formula; symmetry; theory; remark; result; observed
Ba1 In3 Rh1 Sn1; Pmma; DFT-r2SCAN; -; "density 7.45 g/cm³; energy above competing phases 56 meV/atom; cohesive energy 3.50 eV/atom; states at Fermi level 0.31 per eV per atom"; -
wurtzite GaAs; P63mc; SCAN; -; density 5.29 g/cm³; GaAs (zincblende, F-43m): density 5.316 g/cm³ (300 K)
La2 Na2 O10 Ti3; I4/mmm; DFT-r2SCAN; -; "density 4.94 g/cm³; energy above competing phases 6 meV/atom; cohesive energy 6.38 eV/atom"; -
LiCr(CO3)2; R-3; r²SCAN+U; -; "density 3.29 g/cm³; energy above competing phases -53 meV/atom"; -
Ge5 Ni3 Pr2; Ibam; DFT-r2SCAN; -; "density 7.89 g/cm³; energy above competing phases 12 meV/atom; states at Fermi level 0.30 per eV per atom"; -
amorphous Ge32Te28Se22S18; -; r²SCAN+rVV10; a learned potential made the glass; "density 4.395 g/cm³; Young's modulus 19.2 GPa; mean coordination 2.65; mean bond length 2.452 Å; formation energy -0.120 eV/atom"; -
Ga2 Nb3; P4/mbm; DFT-PBEsol; -; "density 8.470 g/cm³; mean distance to the nearest neighbour 2.558 Å; lattice constant a 6.868 Å; lattice constant c 3.476 Å; mean distance from the Ga site to its first shell of neighbours 2.443 Å"; a = 6.922, c = 3.5 Å (diffraction)
In6 S7; P21/m; r²SCAN+rVV10; -; "density 5.09 g/cm³; energy above competing phases 13 meV/atom; cohesive energy 3.60 eV/atom"; -